* B4 ZnO, (0001) biaxial strain, ε = +3.6%: DFT (LDA) hole effective mass m_h* harmonically averaged over directions 0.417 mₑ, energy relative to the unstrained structure 19.77 meV atom⁻¹, ⟨σ_∥⟩ (tension positive) 7.592 GPa [observed: unstrained ZnO (wurtzite, P63mc): hole mass 0.59 m_e (single value)]
* Ba(BrO3)2 (C2/c, monoclinic): DFT (PBE) total magnetic moment per atom 0.00 μB/atom
* α-MoB2, at 20 GPa: DFT (LDA) mean atomic volume 8.0 Å3/atom [observed: MoB2 (P6/mmm) at ambient pressure: volume 8.27 Å³/atom (diffraction)]
* Zr3NbN4 (Pm-3m, cubic): DFT (PBEsol) mean atomic volume 11.5 Å3/atom
* LiAgPo (F-43m, cubic): r2SCAN+rVV10 shear modulus 11 GPa, elastic modulus 31 GPa
* Mg2HfPd2 (I4/mmm): DFT (r2SCAN) crystallographic density D_x 8.16 g/cm^3, E_compound − E_competing phases 18 meV atom⁻¹, cohesive energy (E_coh) 4.19 eV/atom, density of states at the Fermi level 0.27 per eV per atom
* (331)-oriented Ba2PdAu surface (Fm-3m, cubic): DFT (r2SCAN) electron work function 2.25 eV
* CsCu2Si (R-3m): DFT (r2SCAN) ρ(300 K) for 8 nm × 8 nm wire from r2SCAN 27.0 μΩ cm
* LaBe2 (P6/mmm): r2SCAN+rVV10 crystallographic density D_x 4.39 g/cm^3, cohesive energy (E_coh) 3.77 eV/atom, density of states at the Fermi level 0.747 per eV per atom
* Cu2HgSiTe4 (P-42m): hybrid DFT (HSE06) calculated band gap 0.12 eV
* A15 Ti3Hg (Pm-3n, cubic): DFT (r2SCAN) (remark: doubtful: it includes the strain energy of another functional's geometry) formation energy per atom -0.13 eV/atom
* BaZn (Pm-3m), on the lattice of BaHg: DFT (PBE) mean density of states in a window of roughly ±0.2 eV centred on E_F 0.789 states/eV per atom, mean magnitude of the group velocity on the Fermi surface 5.885 10⁵ m/s
* TlAl3Te5 (P21): r2SCAN+rVV10 crystallographic density D_x 5.10 g/cm^3, E_compound − E_competing phases 46 meV atom⁻¹, cohesive energy (E_coh) 3.39 eV/atom
* LaRu4Be4 (P42/n, tetragonal): DFT (r2SCAN) total magnetic moment per atom 0.00 μB/atom
* In2BP2As (I-4m2, tetragonal): PBE+D3 mean atomic volume 21.4 Å3/atom
* LaTcO3 (Pnma, orthorhombic): DFT (r2SCAN) maximum atomic magnetic moment μ_max 1.12 μ_B, volume magnetization μ_0M 0.00 T, energy by which FM order is favored over the best competing order -33 meV per magnetic atom